| crystal | space group | system | experiment | functional | remark | result |
|---|---|---|---|---|---|---|
| SSe$_2$Sr$_3$ | P$\bar{3}$m1, trigonal | [1$\bar{1}$00] axis strained uniaxially by +1% | - | PBEsol | - | average volume per atom 28.8 A^3/atom |
| Pt$_2$VZn | P4/mmm, tetragonal | - | - | r2SCAN | - | first-neighbor distance r(Pt–Zn) 2.69 Å; first-neighbor distance r(V–Pt) 2.70 Å |
| 1T-platinum disulphide | P$\bar{3}$m1, trigonal | (10$\bar{1}$0) plane strained biaxially by +2% | - | LDA | - | total energy per atom referenced to zero strain 5.828 meV/atom; average in-plane stress (tensile positive) 2.723 GPa |
| Ca$_{10}$O$_{26}$P$_6$ | P$\bar{3}$, trigonal | - | - | r²SCAN+SOC | - | SOC-induced valence-band spin splitting 0.00 meV; valence-band linear Rashba/Dresselhaus spin-splitting coefficient 0.00 eV Å; conduction-band spin splitting Δ$_c$ 0.00 meV; spin-splitting coefficient α$_{CB}$ 0.00 eV Å |
| C15H10BrNO2 | Cc | - | - | r²SCAN+rVV10 | - | C 2p PDOS per atom integrated over occupied states 2.7; carbon 2p band centre (filled states only, valence band top at zero) -5.18 eV; H 1s PDOS per atom integrated over occupied states 0.7; hydrogen 1s band centre (filled states only, valence band top at zero) -6.12 eV; O 2p PDOS per atom integrated over occupied states 4.3; oxygen 2p band centre (filled states only, valence band top at zero) -4.86 eV |
| ordered Ga$_{1.5}$Al$_{1.5}$N$_2$P | P3m1, trigonal | - | - | r2SCAN | - | density of states N(E) averaged over approximately E$_F$ ± 0.4 eV 0.040 states/eV per atom |
| YZrInGa | F-43m | - | - | LDA | - | computed band-gap energy 0.00 eV |
| CoO2 | Pnnm | - | - | r²SCAN+U | - | compression modulus 247 GPa |
| Ag$_2$F$_6$O$_3$Ta$_2$ | P2$_1$2$_1$2$_1$, orthorhombic | - | - | r2SCAN | - | convex hull distance ΔE$_{hull}$ 0.0 meV/atom; crystal binding energy relative to isolated atoms 5.44 eV atom⁻¹; mass density 6.68 g cm⁻³; spin-orbit-corrected formation energy per atom -2.710 eV atom⁻¹ |
| Pb$_3$Y | I4/mmm, tetragonal | - | - | r2SCAN | - | mass density 10.17 g cm⁻³; crystal binding energy relative to isolated atoms 3.48 eV atom⁻¹; N(E$_F$) 0.604 per eV per atom |
| cristobalite-like boron orthophosphate | - | - | volume 10.38 Å³/atom (diffraction) | PBE | - | average volume per atom 11.0 A^3/atom |
| AsSZr | Immm, orthorhombic | - | - | r2SCAN | - | real relative permittivity (n² − k²) at 633 nm 14; dielectric loss factor ε″ at 633 nm wavelength 22 |
| Ta$_5$As$_4$ on top of 3C-SiC(001) | - | - | - | r2SCAN | - | interfacial energy σ 2.53 J/m² |
| CsCuF$_6$Rb | C2, monoclinic | - | - | r2SCAN | - | conduction-band effective mass 26.00 m_0 |
| ferric tellurite (Fe$_2$(TeO$_3$)$_3$) | Pnma, orthorhombic | - | - | r²SCAN+U | - | computed band-gap energy 2.25 eV |
| RaY2Mn2O7 | I4/mmm | - | - | HSE06 | - | computed bandgap E$_g$ for a single spin orientation 4.17 eV |
| Rb2NiSnBr6 | Fm-3m | - | - | r²SCAN+U+rVV10 | - | magnetization M 0.00 Bohr magnetons per atom |
| CInOY | P6$_3$mc, hexagonal | - | - | r2SCAN | - | directional harmonic mean hole mass ⟨1/m$_h$*⟩⁻¹ 0.531 m_0 |
| LaCuOS(102) [P4/nmm] grown on TlBr(110) [Pm$\bar{3}$m], fit 2 | - | - | - | r²SCAN+rVV10 | - | interfacial work of separation 0.768 J/m²; shortest nearest-neighbor distance across the interface 2.51 Å; dipole-induced potential shift at the interface -0.0183 eV |
| ordered Hg$_{0.5}$Cd$_{0.5}$Se | P3m1, trigonal | - | - | r²SCAN+rVV10 | - | Δa/a$_0$ in percent at a ΔV/V$_0$ of 1% 0.34; % change in c per 1% change in cell volume 0.32 |
| AgAlHg$_2$S$_4$ | I$\bar{4}$2m, tetragonal | (102) slab | - | r2SCAN | - | r2SCAN molecular adsorption energy of CH$_4$ -0.14 eV |
| C$_3$Mo$_2$Ti$_2$ | C2/m, monoclinic | (001) slab, Mo-terminated, with C beneath | - | r2SCAN | - | out-of-plane displacement of outer molybdenum atoms (positive away from the slab centre) -0.13 Å |
| Ta(110) [Im$\bar{3}$m] contact to ZrSe$_3$(001) [P2$_1$/m] | - | - | - | r²SCAN+rVV10 with HSE06 band edges | this method failed a lab check: a barrier's change between two metals on one substrate | Φ$_{Bn}$ 0.04 eV; Φ$_{Bp}$ 0.91 eV |
| AsCaLaSe | R3m, rhombohedral | T = 600 K | - | r²SCAN+rVV10 | - | a-axis κ$_{ph}$ within one 100 nm crystallite 2.9 W/m-K; lattice thermal conductivity κ$_L$ of an individual 100 nm crystallite along the b axis 2.9 W/m-K; c-axis κ$_{ph}$ within one 100 nm crystallite 1.7 W/m-K |
| InBi on top of GaN(000$\bar{1}$) | - | - | - | r²SCAN with HSE06 band edges | this method failed its lab check | Φ$_{Bn}$ 2.04 eV; Φ$_{Bp}$ 1.11 eV |
| Au$_3$Ge | Pm$\bar{3}$m, cubic | - | - | rMS-RPBEl | - | average volume per atom 17.5 A^3/atom |
| HfOTiZr$_2$ | P4/mmm, tetragonal | - | - | r2SCAN | - | Hf 5d PDOS per atom integrated over occupied states 3.0; band center ε_5d − E$_F$ of occupied Hf states -1.29 eV; Zr 4d PDOS per atom integrated over occupied states 3.1; band center ε_4d − E$_F$ of occupied Zr states -1.67 eV; Ti 3d PDOS per atom integrated over occupied states 2.7; band center ε_3d − E$_F$ of occupied Ti states -1.57 eV |
| Y3Rh2Cu | P4/mmm | - | - | r2SCAN | - | L* value 74; redness (a*) 4; b* coordinate in CIELAB colour space 10; C*$_{ab}$ 11 |
| C$_{30}$H$_{30}$Gd$_2$N$_2$O$_{16}$ | P$\bar{1}$, triclinic | - | - | r²SCAN+rVV10 | - | convex hull distance ΔE$_{hull}$ 147 meV/atom; crystal binding energy relative to isolated atoms 5.22 eV atom⁻¹; mass density 2.08 g cm⁻³ |
| YCu2O4 | I41/a | - | - | r²SCAN and HSE06 | - | maximum polar LO phonon wavenumber 648 cm⁻¹ |
| palladium(II) selenite (PdSeO$_3$) | C2/m, monoclinic | T = 300 K | - | r²SCAN+rVV10 | - | median mean free path of heat carriers 19 nm; median group velocity v$_g$ of the heat carriers 2.1 km/s; median τ of heat-carrying phonons 7.7 ps |
| AuCa$_2$MgN | P4/mmm, tetragonal | - | - | r2SCAN | - | unsigned quadrupole coupling constant (QCC) of Mg 26.2 MHz; highest Mg NQR frequency 7.85 MHz; electric field gradient V$_{zz}$ at N 3.27 ×10²¹ V/m²; η of the EFG at N 0.00; unsigned quadrupole coupling constant (QCC) of N 1.61 MHz; highest N NQR frequency 1.21 MHz |